Calculated properties

Crystal, Symmetry, Case, Theory, Remark, Result, experiment
tetragonal CaIn3Pd4Sr2, P-4m2, -, DFT-r2SCAN, -, n(Pd 4d) per atom summed over filled states 9.5; mean energy of the filled palladium 4d states measured from the Fermi level -2.96 eV; n(In 5s) per atom summed over filled states 1.4; mean energy of the filled indium 5s states measured from the Fermi level -5.63 eV; n(In 5p) per atom summed over filled states 2.4; mean energy of the filled indium 5p states measured from the Fermi level -2.22 eV, -
cubic cesium lead chloride, Pm-3m, -, r2SCAN0, -, elastic stiffness constant C33 57.3 GPa; elastic stiffness constant C44 5.5 GPa; elastic stiffness constant C66 5.5 GPa, C44 = 5.04 GPa (by ultrasound)
rhombohedral Bi2GeS4, R-3m, p-type carriers, r2SCAN + spin-orbit coupling, "The undoped crystal's own electrons and holes change the coefficient by 10 μV/K or more up to 10¹⁸ per cm³ at 600 K and up to 10¹⁹ at 900 K, and the second set's often at heavier doping and lower temperature too. Those values hang on the gap, and on giving electrons and holes the same relaxation time. r2SCAN usually makes a gap too narrow. HSE06 gives these bands a gap of 0.73 eV", Seebeck coefficient S at T = 300 K and doping concentration 1e+18 cm⁻³ 569 μV K⁻¹; Seebeck coefficient S at T = 300 K and doping concentration 1e+19 cm⁻³ 373 μV K⁻¹; Seebeck coefficient S at T = 300 K and doping concentration 1e+20 cm⁻³ 197 μV K⁻¹; Seebeck coefficient S at T = 300 K and doping concentration 1e+21 cm⁻³ 93 μV K⁻¹, -
tetragonal NaPZn, P4/nmm, P_i center, DFT-HSE06, -, charge-state transition level (+/-) referenced to the VBM 0.78 eV; charge-state transition level (+/-) under the CBM 0.99 eV, -